Computed values

compound & symmetry & system & method & surface ionization potential [eV] & measured \\
\hline
calcium stannate (CaSnO$_3$) & Cmcm & (110) surface plane, slab thickness = 6.0 Å & optB86b-vdW & 5.23 & CaSnO3 (Pnma): surface ionisation energy = 8.207 eV (film, 17 nm, in situ UPS) \\
K$_3$O(NO$_2$) & I4cm & (310) surface plane, terminated by O over a half-occupied layer of N and K, from the bulk band edges & HSE & 3.17 & - \\
ordered Hg$_{0.5}$Zn$_{0.5}$Te (010) & Pmc2$_1$ & terminated by HgTe over Zn, from the bulk band edges & r2SCAN+rVV10 & 5.11 & - \\
nickel tungstate (NiWO$_4$) & P2/c & (110) surface plane, terminated by O over O, from the bulk band edges & HSE & 9.22 & - \\
Mg$_2$Cd$_2$HgTe$_5$ (magnesium cadmium mercury telluride) & Imm2 & (100) surface plane, slab thickness = 9.2 Å & WC & 5.46 & - \\
Pb$_2$CdSeTe$_2$ (11$\bar{2}$0) & P3m1 & slab thickness = 4.4 Å & GGA-PBEsol & 4.93 & - \\
Ba4Hf3TiO12 & Amm2 & (100) surface, ending in BaO over HfO2, BaO, HfO2, BaO and HfO2, from the bulk band edges & HSE & 4.58 & - \\
AuGeP (100) & C2 & terminated by P over Ge, from the bulk band edges & r²SCAN & 5.11 & - \\